First-principles data

ZrInSn2 [P4/mmm] by r²SCAN => N(E_F) 0.52 per eV per atom
Ta4NbW4 [I4/mmm] by r²SCAN => zz component of the Ta electric-field-gradient tensor in its principal axis system 9.87 ×10²¹ V/m², EFG asymmetry (Ta) 0.62, magnitude of e²qQ/h at the Ta site 757 MHz, highest Ta NQR frequency 156 MHz, zz component of the Nb electric-field-gradient tensor in its principal axis system -0.31 ×10²¹ V/m², EFG asymmetry (Nb) 0.00
bixbyite indium sesquioxide, germanium diffusing interstitially, charge state +2 by HSE06 => E_m (3D) 0.90 eV
Sr4MgIn3 [Im-3m], start: r²SCAN by G₀W₀@r2SCAN => excited-electron lifetime at 2 eV from one-shot GW 6.6 fs, hot-electron inelastic mean free path at 2 eV calculated with G0W0 2.8 nm, inelastic lifetime τ of 2 eV holes in the G0W0 approximation 2.2 fs, hot-hole inelastic mean free path λ_h at 2 eV from one-shot GW 1.3 nm, hot-electron inelastic mean free path at 5 eV calculated with G0W0 0.8 nm
tetragonal CuBSe2(103) on a tetragonal Cu2ZnGeS4(103) substrate by r2SCAN+rVV10 => work of separation (WoS) 1.32 J/m2, shortest interatomic distance across the interface 1.91 Å, potential step due to the interface dipole 0.80 eV
B2ClBr5 [Pm] by r2SCAN+D3(BJ) => formation enthalpy -0.84 eV atom⁻¹
Co3Pt4Ni2 [C2/m] by GGA-PBEsol (remark: without LO-TO splitting) => highest-frequency Γ mode without LO–TO splitting 244 cm^-1
Hf2Zn2Ga [Cmmm] by r²SCAN => avg. Bader charge (Hf) 1.15 e, avg. Bader charge (Zn) -0.73 e, avg. Bader charge (Ga) -0.83 e
magnesium boron nitride [P63/m] by DD-r2SCANH => computed VBM–CBM gap 3.97 eV
CoCr(PO4)2 [P21/m] by r2SCAN+U => Weiss temperature -194 K
NiPt [Pm-3m], on the lattice of NiAl by LDA => net spin moment 0.00 μB/atom [experiment: unstrained NiPt (disordered, Fm-3m): saturation moment per atom 0.25 μB (disordered, vibrating sample magnetometer)]
Al2SiO5 [Pbam], (041) surface by r²SCAN => surface energy per unit area 1.31 J/m2
ScHf3Rh4 [Pmmm] by r²SCAN => N(E_F) 0.70 per eV per atom
In3AlSb4 [P-43m], antimony on the indium site (SbIn), in the growth that favours it most by r2SCAN+rVV10 with HSE06 band edges (remark: further charges may be stable) => defect formation enthalpy with the Fermi energy at midgap 1.29 eV
Hf2Rh3Al [P-3m1] by r²SCAN => resistivity × MFP, worst axis 26.0 ×10⁻¹⁶ Ω m²
cubic KF(100) on an orthorhombic CaCl2(010) substrate by r2SCAN+rVV10 => work of separation (WoS) 0.198 J/m2, shortest interatomic distance across the interface 2.13 Å, potential step due to the interface dipole -1.32 eV
Sc3BiSb2 [Immm] by r2SCAN+rVV10 => resistivity × MFP, worst axis 50.2 ×10⁻¹⁶ Ω m²
LuYCr2O8 [F222] by r2SCAN+U => net spin moment 0.17 μB/atom
molybdenum sulfide selenide [P-6m2] by HSE06+SOC => undoped conductivity σ divided by scattering time τ at 600 K 0.00080 ×10¹⁸ per Ω m s, undoped conductivity σ divided by scattering time τ at 900 K 0.029 ×10¹⁸ per Ω m s
C14H20MnN2O14 [P-1] by r2SCAN+U+rVV10 => energy above hull (E_hull) 263 meV/atom, density 1.76 g/cc
Cd2SnGeAs4 [I-4], (001) slab, terminated by a half layer of As over CdGe and, on the other side, terminated by a half layer of As over CdSn by r2SCAN+rVV10 => mean surface energy γ 0.79 J/m2, directionally averaged mean tensile surface stress f 1.0 N/m
AgCuAl2Se4 [I-42m], at 300 K by r²SCAN => cubic-to-harmonic force ratio in percent at classical thermal displacements 22, percent of heat-carrying phonon scattering due to four-phonon processes 22, percentage contribution of tunneling to thermal conductivity 5
CaB3O3(OH)5·H2O [P-1] by r2SCAN+rVV10 => avg. Bader charge (Ca) 1.65 e, avg. Bader charge (H) 0.63 e, avg. Bader charge (B) 2.43 e, avg. Bader charge (O) -1.49 e
Sr5Bi2O2 [P4/mmm] by r2SCAN+SOC (remark: The undoped crystal's own electrons and holes change the coefficient by 10 μV/K or more up to 10¹⁸ per cm³ at 600 K and up to 10¹⁹ at 900 K, and the second set's often at heavier doping and lower temperature too. Those values hang on the gap, and on giving electrons and holes the same relaxation time. r2SCAN usually makes a gap too narrow. HSE06 gives these bands a gap of 0.63 eV) => undoped conductivity σ along lattice vector a divided by scattering time τ at room temperature 9.5e-05 ×10¹⁸ per Ω m s, undoped conductivity σ along lattice vector a divided by scattering time τ at 600 K 0.023 ×10¹⁸ per Ω m s, undoped conductivity σ along lattice vector a divided by scattering time τ at 900 K 0.18 ×10¹⁸ per Ω m s, conductivity-to-relaxation-time ratio (undoped, c direction, 300 K) 0.00014 ×10¹⁸ per Ω m s, conductivity-to-relaxation-time ratio (undoped, c direction, 600 K) 0.037 ×10¹⁸ per Ω m s, conductivity-to-relaxation-time ratio (undoped, c direction, 900 K) 0.33 ×10¹⁸ per Ω m s
FrAu2As [Cmcm] by r2SCAN+rVV10 => energy above hull (E_hull) 19 meV/atom, density 8.74 g/cc, DFT+SOC formation energy -0.338 eV atom⁻¹
NiFe2Se4 [C2/m], (110) slab, 9.9 Å film by r2SCAN+rVV10 (remark: doubtful) => electronic density of states near the Fermi level (within about 0.2 eV) 0.421 states/eV per atom, spin polarization P close to the Fermi level 41.27 %, maximum spin magnetic moment on a single atom 3.272 μ_B
MgAu2Al3 [Pmc21] by r²SCAN => reflectance at 450 nm 65 %, reflectance at 550 nm 63 %, reflectance at 633 nm 64 %, reflectance at 650 nm 63 %
Li2PtAl3O6 [R-3m], pH: 7 by a Pourbaix diagram (r2SCAN, with tabulated energies of ions and oxides) => Pourbaix decomposition energy at pH 7 and 0.8 V 0.13 eV atom⁻¹, mole fraction of constituent elements other than O and H leached or evolved as gas at 0.8 V, pH 7 33 %
LaNpSn6 [P4/mmm] by r²SCAN => partial DOS of La 5d states at E_F per eV and La atom 0.40, partial DOS of La 4f states at E_F per eV and La atom 0.21, partial DOS of Np 6d states at E_F per eV and Np atom 0.39, partial DOS of Np 5f states at E_F per eV and Np atom 0.82, partial DOS of Sn 5s states at E_F per eV and Sn atom 0.072, partial DOS of Sn 5p states at E_F per eV and Sn atom 0.40
La2MnScS5 [Cmc21] by HSE06 => computed VBM–CBM gap 0.00 eV
HfNb2B4 [Immm], (100) slab, 7.9 Å film by GGA-PBEsol => E_vac − E_F 4.08 eV
Al3N2Sb [P3m1] by TPSS => electronic density of states near the Fermi level (within about 0.2 eV) 0.199 states/eV per atom